With DFT (PBEsol), we obtain for trigonal AgAl4 in #164 a bulk resistivity at room temperature of 6.0 μΩ-cm. When unstrained Be (P63/mmc) is measured, the resistivity is 4.2 μΩ cm (polycrystal, commercially pure grade, up to 1.5% BeO). With r2SCAN meta-GGA, we obtain for hexagonal Be in #194 (+2.4% [0001] uniaxial strain) (remark: doubtful) a bulk resistivity at room temperature of 3.5 μΩ-cm. With r2SCAN meta-GGA, we obtain for B2 ScAg (+3% [001] uniaxial strain, lateral dimensions fixed) a bulk resistivity at room temperature of 20.8 μΩ-cm. Experimentally, Nb3Sb (Pm-3n) has a resistivity of 72 μΩ cm (single crystal, 300 K, four-probe ac). Calculations on Nb3Sb in Pm-3n with DFT (PBEsol) yield a bulk resistivity at room temperature of 62.9 μΩ-cm. With r2SCAN meta-GGA, we obtain for cubic LiNiH3 in #221 a bulk resistivity at room temperature of 3.6 μΩ-cm. With DFT (PBEsol), we obtain for hexagonal MoP in #187 (+0.8% [0001] uniaxial strain) a bulk resistivity at room temperature of 10.4 μΩ-cm. With DFT (PBEsol), we obtain for tetragonal SrZnAl2Si in #107 a bulk resistivity at room temperature of 25.9 μΩ-cm. Calculations on rhombohedral CoNiSi4 in #166 with r2SCAN meta-GGA yield a bulk resistivity at room temperature of 6.6 μΩ-cm. With DFT (PBEsol), we obtain for tetragonal NaPd2In in #139 a bulk resistivity at room temperature of 4.5 μΩ-cm. In the lab, Ti (P63/mmc) shows a resistivity of 43 μΩ cm (295 K). Calculations on fcc Ti with DFT (PBEsol) yield a bulk resistivity at room temperature of 36.1 μΩ-cm. Experimentally, unstrained LaH2 (Fm-3m) has a resistivity of 30 μΩ cm (295 K). Calculations on fluorite-type LaH2 (+1% biaxial strain in (001), no Poisson relaxation) with r2SCAN meta-GGA yield a bulk resistivity at room temperature of 22.8 μΩ-cm. With DFT (PBEsol), we obtain for hexagonal LaPt5 in #191 a bulk resistivity at room temperature of 21.5 μΩ-cm.